DFT results

Crystal; Symmetry; Theory; Result; expt.
cadmium thiogallate (CdGa2S4); -; PET-OMAD-S (machine-learned potential); "lowest zone-center optical phonon frequency (negative if imaginary) 81.34 cm⁻¹; average linear thermal expansion coefficient at 300 K 7.328 ×10⁻⁶ K⁻¹; overall Grueneisen parameter (T = 300 K) 0.527; isobaric heat capacity at 300 K 158.06 J/(mol K); absolute entropy at 298.15 K 215.11 J/(mol K)"; heat capacity = 162 J/(mol K) (300 K), standard entropy = 226.1 J/(mol K) (298 K, heat capacity integration)
w-BN; P63mc; PBE; "lowest zone-center optical phonon frequency (negative if imaginary) 471.8 cm⁻¹; average linear thermal expansion coefficient at 300 K 1.774 ×10⁻⁶ K⁻¹; linear thermal expansion coefficient perpendicular to the c axis at 300 K 1.751 ×10⁻⁶ K⁻¹; linear thermal expansivity along c at 300 K 1.822 ×10⁻⁶ K⁻¹; overall Grueneisen parameter (T = 300 K) 0.861; isobaric heat capacity at 300 K 16.658 J/(mol K)"; linear thermal expansion coefficient = 2.7 10⁻⁶/K (wurtzite, 296 K), linear thermal expansion coefficient = 2.3 10⁻⁶/K (wurtzite, in the basal plane, 300 K), linear thermal expansion coefficient = 2.7 10⁻⁶/K (wurtzite, along c, 300 K), heat capacity = 16.45 J/(mol K) (w-BN, wurtzite, 298.15 K, adiabatic calorimetry)
tetragonal WRuN; P4/nmm; PET-OMAD-S (machine-learned potential); "lowest zone-center optical phonon frequency (negative if imaginary) 71.96 cm⁻¹; average linear thermal expansion coefficient at 300 K 5.199 ×10⁻⁶ K⁻¹; overall Grueneisen parameter (T = 300 K) 1.740; isobaric heat capacity at 300 K 59.94 J/(mol K); absolute entropy at 298.15 K 69.54 J/(mol K)"; -
orthorhombic CaGa; Cmcm; PBEsol; "lowest zone-center optical phonon frequency (negative if imaginary) 110.2 cm⁻¹; average linear thermal expansion coefficient at 300 K 14.75 ×10⁻⁶ K⁻¹; overall Grueneisen parameter (T = 300 K) 1.039; isobaric heat capacity at 300 K 49.32 J/(mol K); absolute entropy at 298.15 K 77.86 J/(mol K)"; -
trigonal ordered Ge0.25Si0.75; P3m1; PET-OMAD-S (machine-learned potential); "lowest zone-center optical phonon frequency (negative if imaginary) 77.18 cm⁻¹; average linear thermal expansion coefficient at 300 K 1.831 ×10⁻⁶ K⁻¹; linear thermal expansion coefficient perpendicular to the c axis at 300 K 4.372 ×10⁻⁶ K⁻¹; linear thermal expansivity along c at 300 K -3.250 ×10⁻⁶ K⁻¹; overall Grueneisen parameter (T = 300 K) 0.270; isobaric heat capacity at 300 K 20.90 J/(mol K)"; -
antiperovskite MgCNi3; -; PET-OMAD-S (machine-learned potential); "lowest zone-center optical phonon frequency (negative if imaginary) 157.2 cm⁻¹; average linear thermal expansion coefficient at 300 K 10.28 ×10⁻⁶ K⁻¹; overall Grueneisen parameter (T = 300 K) 1.764; isobaric heat capacity at 300 K 105.50 J/(mol K); absolute entropy at 298.15 K 125.40 J/(mol K)"; -
tetragonal Ta2Co; I4/mcm; PBEsol; "lowest zone-center optical phonon frequency (negative if imaginary) 100.3 cm⁻¹; average linear thermal expansion coefficient at 300 K 6.898 ×10⁻⁶ K⁻¹; overall Grueneisen parameter (T = 300 K) 1.864; isobaric heat capacity at 300 K 73.56 J/(mol K); absolute entropy at 298.15 K 105.30 J/(mol K)"; -
magnesite (magnesium carbonate) (MgCO3); R-3c; PBEsol; "lowest zone-center optical phonon frequency (negative if imaginary) 213.5 cm⁻¹; average linear thermal expansion coefficient at 300 K 10.87 ×10⁻⁶ K⁻¹; overall Grueneisen parameter (T = 300 K) 1.321; isobaric heat capacity at 300 K 76.50 J/(mol K); absolute entropy at 298.15 K 65.45 J/(mol K)"; linear thermal expansion coefficient = 11 10⁻⁶/K (calcite), Grüneisen parameter = 1.4 (magnesite, macroscopic thermodynamic value), heat capacity = 75.5 J/(mol K) (298.15 K, evaluated table of thermochemical data), standard entropy = 65.7 J/(mol K) (magnesite, 298.15 K)
Li3As; P63/mmc; PBEsol; "lowest zone-center optical phonon frequency (negative if imaginary) 83.55 cm⁻¹; average linear thermal expansion coefficient at 300 K 21.88 ×10⁻⁶ K⁻¹; linear thermal expansion coefficient perpendicular to the c axis at 300 K 24.61 ×10⁻⁶ K⁻¹; linear thermal expansivity along c at 300 K 16.42 ×10⁻⁶ K⁻¹; overall Grueneisen parameter (T = 300 K) 1.063; isobaric heat capacity at 300 K 86.96 J/(mol K)"; -
rhombohedral ordered Cd0.5Zn0.5Se; R3m; PBEsol; "lowest zone-center optical phonon frequency (negative if imaginary) 39.76 cm⁻¹; average linear thermal expansion coefficient at 300 K 6.161 ×10⁻⁶ K⁻¹; overall Grueneisen parameter (T = 300 K) 0.669; isobaric heat capacity at 300 K 47.96 J/(mol K); absolute entropy at 298.15 K 79.38 J/(mol K)"; -
NbFeSb; F-43m; PBEsol; "lowest zone-center optical phonon frequency (negative if imaginary) 211.7 cm⁻¹; average linear thermal expansion coefficient at 300 K 6.522 ×10⁻⁶ K⁻¹; overall Grueneisen parameter (T = 300 K) 1.620; isobaric heat capacity at 300 K 69.09 J/(mol K); absolute entropy at 298.15 K 83.49 J/(mol K)"; linear thermal expansion coefficient = 9 10⁻⁶/K (polycrystal, 99% dense, 300 to 1073 K, push-rod dilatometer)
orthorhombic AgAl3; Cmmm; PET-OMAD-S (machine-learned potential); "lowest zone-center optical phonon frequency (negative if imaginary) 92.00 cm⁻¹; average linear thermal expansion coefficient at 300 K 19.15 ×10⁻⁶ K⁻¹; overall Grueneisen parameter (T = 300 K) 2.143; isobaric heat capacity at 300 K 96.76 J/(mol K); absolute entropy at 298.15 K 131.16 J/(mol K)"; -
orthorhombic silicon carbide (SiC); Imm2; PBEsol; "lowest zone-center optical phonon frequency (negative if imaginary) 301.8 cm⁻¹; average linear thermal expansion coefficient at 300 K 2.155 ×10⁻⁶ K⁻¹; overall Grueneisen parameter (T = 300 K) 0.562; isobaric heat capacity at 300 K 29.32 J/(mol K); absolute entropy at 298.15 K 20.26 J/(mol K)"; SiC (phase not stated): linear thermal expansion coefficient = 4.7 10⁻⁶/K (mean value), Grüneisen parameter = 0.76 (300 K), heat capacity = 26.86 J/(mol K) (298 K), standard entropy = 16.61 J/(mol K) (298.15 K)
perovskite KMgF3; Pm-3m; PBEsol; "lowest zone-center optical phonon frequency (negative if imaginary) 147.5 cm⁻¹; average linear thermal expansion coefficient at 300 K 18.12 ×10⁻⁶ K⁻¹; overall Grueneisen parameter (T = 300 K) 1.436; isobaric heat capacity at 300 K 110.30 J/(mol K); absolute entropy at 298.15 K 122.95 J/(mol K)"; Grüneisen parameter = 1.6
rhombohedral KLaO2; R-3m; PBEsol; "lowest zone-center optical phonon frequency (negative if imaginary) 88.81 cm⁻¹; average linear thermal expansion coefficient at 300 K 14.22 ×10⁻⁶ K⁻¹; linear thermal expansion coefficient perpendicular to the c axis at 300 K 9.316 ×10⁻⁶ K⁻¹; linear thermal expansivity along c at 300 K 24.04 ×10⁻⁶ K⁻¹; overall Grueneisen parameter (T = 300 K) 1.409; isobaric heat capacity at 300 K 91.56 J/(mol K)"; -
CdZnS2; P3m1; PET-OMAD-S (machine-learned potential); "lowest zone-center optical phonon frequency (negative if imaginary) 53.32 cm⁻¹; average linear thermal expansion coefficient at 300 K 5.395 ×10⁻⁶ K⁻¹; linear thermal expansion coefficient perpendicular to the c axis at 300 K 5.729 ×10⁻⁶ K⁻¹; linear thermal expansivity along c at 300 K 4.726 ×10⁻⁶ K⁻¹; overall Grueneisen parameter (T = 300 K) 0.611; isobaric heat capacity at 300 K 91.88 J/(mol K)"; -